First-principles data

We ran DFT (PBEsol) on NaNCO in R3m, no. 160 and found that its mean atomic volume is 14.1 A^3/atom. As measured, it has a volume of 13.93 Å³/atom (diffraction).

When NbTaVC2 in R3m, no. 160 is calculated with DFT (PBEsol), the mean atomic volume is 11.7 A^3/atom.

We ran r²SCAN+rVV10 on NaWO2N in Pmc2_1, no. 26 and found that its mean atomic volume is 11.6 A^3/atom.

When LiReN2 in P6_3/mmc, no. 194 is calculated with r²SCAN+rVV10, the mean atomic volume is 9.1 A^3/atom.